pyrochlore Lu2Sn2O7: theory against experiment

Thermal expansion at 300 K: calculated: r²SCAN 9.2 10⁻⁶/K; r2SCAN, quasi-harmonic to first order 9.2 10⁻⁶/K | lab: 8.97 10⁻⁶/K (powder, 298 to 1273 K, high-temperature X-ray diffraction)
Heat capacity at 300 K: calculated: r²SCAN 217.8 J/(K mol Lu2Sn2O7); r2SCAN, quasi-harmonic to first order, at constant pressure, with the electrons' part, if any 217.8 J/(K mol Lu2Sn2O7) | lab: 212.4 J/(mol K) (heat capacity, powder, 298.15 K, adiabatic calorimetry)
Lattice constant a: calculated: r²SCAN 10.3 Å; GGA-PBEsol 10.29 Å | lab: 10.292 Å (experimental value quoted from Denisova et al.); 10.294 Å (pyrochlore); 10.3 Å (single crystal, single-crystal X-ray diffraction)